| formula | symmetry | case | theory | remark | result | lab value |
|---|---|---|---|---|---|---|
| rhombohedral Sr₂RhZn (112̄0) surface | R3m, no. 160 | 4.3 Å thin film | r²SCAN+D3(BJ) | doubtful | work function 2.73 eV | - |
| triclinic Li₄MnFe₃(BO₃)₄ | P1, no. 1 | - | r²SCAN+U | - | mean Bader charge (Li) 0.90 e; mean Bader charge (Mn) 1.52 e; mean Bader charge (Fe) 1.46 e; mean Bader charge (B) 2.41 e; mean Bader charge (O) -1.59 e | - |
| Ga2ZrI6 | R-3 | - | r²SCAN + SOC | - | valence spin splitting 0.00 meV; valence spin splitting coefficient α 0.00 eV Å; conduction spin splitting 0.00 meV; conduction spin splitting coefficient α 0.00 eV Å | - |
| Y4Co4Ga | C2/m | - | DFT (r2SCAN) | - | plasma frequency 2.82 eV; rms Fermi velocity 3.13 ×10⁵ m/s; resistivity times mean free path 20.9 ×10⁻¹⁶ Ω m²; lowest plasma frequency 2.25 eV; highest plasma frequency 3.65 eV; resistivity times mean free path along best axis 13.7 ×10⁻¹⁶ Ω m² | - |
| tetragonal Ta₁₇Se₃S₄ | P4mm, no. 99 | - | r²SCAN+rVV10 | - | net magnetic moment 0.00 μB/atom | - |
| orthorhombic Mg₃CrN₄ | Pmn2₁, no. 31 | - | DFT (r2SCAN) | - | distance to the next valence band 0.08 eV | - |
| SrNi2F6 | P-31m | - | r²SCAN+U | - | vibrational free energy (50 K) 48 meV/atom; vibrational free energy (100 K) 46 meV/atom; vibrational free energy (200 K) 33 meV/atom; vibrational free energy (298 K) 11 meV/atom; vibrational free energy (600 K) -95 meV/atom; vibrational free energy (1000 K) -293 meV/atom | - |
| triclinic C₂₄H₁₆Cl₂CuN₂O₄ | P1̄, no. 2 | - | r²SCAN+rVV10 | - | gap slope with pressure -81.1 meV/GPa; calculated gap slope with log volume 0.99 eV; calculated least direct gap slope with log volume 1.07 eV; hydrostatic bulk modulus 12.3 GPa | - |
| a-(B₂O₃)₀.₁₉(GeO₂)₀.₂₇₄(ZrO₂)₀.₂₇₄(SiO₂)₀.₂₆₂ | - | - | r²SCAN+rVV10 | a learned potential made the glass; this method failed its lab check; its conductivities tend to be low | Allen-Feldman thermal conductivity at 300 K 0.600 W/(m K); thermal diffusivity at 300 K 0.310 mm²/s | - |
| dolomite-type CdMgC₂O₆ | R3̄, no. 148 | - | SevenNet-0 (machine-learned potential) | - | volume 10.7 Å³/atom | volume = 10.30 Å³/atom (diffraction) |
| a-(Al₂O₃)₀.₂₆₂(SrO)₀.₃₄₉(HfO₂)₀.₃₀₉(Sc₂O₃)₀.₀₈₁ | - | - | r²SCAN+rVV10 | a learned potential made the glass | density 5.125 g/cm³; Young's modulus 102.072 GPa; mean coordination of the cations 5.536; mean bond length 2.168 Å; formation energy -3.453 eV/atom | - |
| B2 PdCu | - | - | hybrid DFT (HSE06) | doubtful: the average over energy may be far from the value at the Fermi level itself, and can even change the other way | density of states within about 0.4 eV of the Fermi level 0.421 states/eV per atom | - |
| orthorhombic Ca₂NiSi₃ (100) surface | C222₁, no. 20 | spin polarization neglected | DFT (r2SCAN) | - | work function 3.76 eV | - |
| monoclinic ZnCdTe₂ | Cm, no. 8 | - | PET-MAD-S 1.6+D3(BJ) (machine-learned potential) | - | formation energy -0.55 eV/atom | - |
| 4H-SiC | P6₃mc, no. 186 | complex of a B atom occupying a C lattice site and a vanadium atom occupying a Si lattice site | hybrid DFT (HSE06) | - | transition level above valence band (0/-1) 2.06 eV; transition level below conduction band (0/-1) 1.08 eV; transition level above valence band (-1/-2) 2.88 eV; transition level below conduction band (-1/-2) 0.26 eV | - |
| monoclinic Lu₄N₂TeSSe | Cm, no. 8 | - | DFT (r2SCAN) | - | volume 21.8 Å³/atom | - |
| tetragonal Sc₂MoO₆ | P4₂/mnm, no. 136 | - | DFT (r2SCAN) | - | lattice thermal conductivity along a at 300 K by the Boltzmann equation in r2SCAN 7.05 W/(m K); lattice thermal conductivity along b at 300 K by the Boltzmann equation in r2SCAN 7.05 W/(m K); lattice thermal conductivity along c at 300 K by the Boltzmann equation in r2SCAN 7.26 W/(m K); free path beyond which half of the heat is carried at 300 K by the Boltzmann equation in r2SCAN 15.0 nm; mean lattice thermal conductivity with one isotope of each element at 300 K by the Boltzmann equation in r2SCAN 7.17 W/(m K); share of the heat-carrying phonons' scattering that is by four-phonon collisions at 300 K by the Boltzmann equation in r2SCAN 12.0 % | - |
| petedunnite (CaZnSi₂O₆) | C2/c, no. 15 | (110) surface, O (out of SiO₂) termination above SiO (out of SiO₂) and O | DFT (r2SCAN) | - | filled surface states above valence top 0.72 eV; empty surface states below conduction bottom 0.41 eV; tensile surface stress averaged over directions 2.0 N/m | - |
| orthorhombic TaNb₂B₄ (001) surface | Immm, no. 71 | Nb termination above B | DFT (r2SCAN) | - | tensile surface stress averaged over directions 4.7 N/m | - |
| orthorhombic KUCuSe₃ | Cmcm, no. 63 | - | DFT-PBEsol | - | volume 25.4 Å³/atom | - |
| tetragonal MgIn₁₅Sn₄ | P4/mmm, no. 123 | - | DFT (r2SCAN) | - | electrons per atom (filled shells, In 5s) 1.3; band centre from the Fermi level (filled shells, In 5s) -4.60 eV; electrons per atom (filled shells, In 5p) 1.8; band centre from the Fermi level (filled shells, In 5p) -3.67 eV; electrons per atom (filled shells, Sn 5s) 1.6; band centre from the Fermi level (filled shells, Sn 5s) -6.49 eV | - |
| cubic K₃ReH₆ | Fm3̄m, no. 225 | - | r²SCAN shifted to the HSE06 gap | - | refractive index at long wavelengths 1.77; electronic permittivity 3.14; refractive index at 589 nm 1.82; onset of direct absorption at 1 per μm 3.40 eV; calculated onset above band gap 1.88 eV; onset of direct absorption at 10 per μm 4.45 eV | - |
| trigonal RbHgScF₆ | P312, no. 149 | uniaxial strain ∥ [112̄0]: +1.2% | SOGGA11-X | - | calculated band gap 7.71 eV | - |
| 4H-Ge | - | +3.6% equibiaxial strain in (112̄0) | PET-MAD-S 1.6 (machine-learned potential) | - | lowest optical phonon at the zone centre (negative if imaginary) 50.44 cm⁻¹ | - |
| Ca7Rh2Au2 | Imm2 | - | DFT (r2SCAN) | - | unscreened plasma energy of free electrons 2.18 eV; least unscreened plasma energy over polarisations 2.06 eV; lowest plasmon 8.94 eV; plasmonic quality −ε1/ε2 at 633 nm 0.39; sunlight absorbed by an opaque piece 41 %; daylight through a 10 nm film 35 % | - |
| tetragonal LaGa₅ | I4/mmm, no. 139 | - | DFT (r2SCAN) | - | states at the Fermi level 0.24 per eV per atom | - |
| CuInTiS4 | Imma | electrons | r²SCAN + SOC | The undoped crystal's own electrons and holes change the coefficient by 10 μV/K or more up to 10¹⁹ per cm³ at 300 K, up to 10²⁰ at 600 K and up to 10²⁰ at 900 K, and the second set's often at heavier doping and lower temperature too. Those values, of which some even have their sign reversed, hang on the gap, and on giving electrons and holes the same relaxation time. r2SCAN can close a real gap. HSE06 gives these bands a gap of 0.58 eV | Seebeck coefficient at 600 K (doping 1e+18 per cm³) 11 μV/K; Seebeck coefficient at 600 K (doping 1e+19 per cm³) -12 μV/K; Seebeck coefficient at 600 K (doping 1e+20 per cm³) -125 μV/K; Seebeck coefficient at 600 K (doping 1e+21 per cm³) -67 μV/K | - |
| tetragonal LaY₂TiO | P4/mmm, no. 123 | - | DFT (r2SCAN) | - | density of states within about 0.2 eV of the Fermi level 1.240 states/eV per atom; Drude plasma energy (mean over directions) 3.070 eV; Drude plasma energy (in the basal plane) 2.967 eV; Drude plasma energy (along c) 3.266 eV; resistivity times mean free path, ρλ (mean over directions) 15.13 10⁻¹⁶ Ω m²; resistivity times mean free path, ρλ (in the basal plane) 17.42 10⁻¹⁶ Ω m² | - |
| MgYAu2Hg2 | P-3m1 | - | AM05 | - | formation energy -0.48 eV/atom | - |
| a-(HfO₂)₀.₇₃₅(Nb₂O₅)₀.₂₀₅(SiO₂)₀.₀₆ | - | - | r²SCAN+rVV10 | a learned potential made the glass | electronic dielectric constant 4.35; static dielectric constant 19.6 | - |
| Sr2ZnP2 | Ibam | interstitial P, in the growth that favours it most | r²SCAN+rVV10 with HSE06 band edges | - | formation energy with Fermi level in mid gap 1.77 eV | - |
| ZnZrO3 | R-3c | - | hybrid DFT (HSE06) | - | electronic permittivity 4.24; refractive index 2.06; birefringence 0.040; reflectance below the gap 0.120; electronic polarisability 7.45 Å³ per formula unit | - |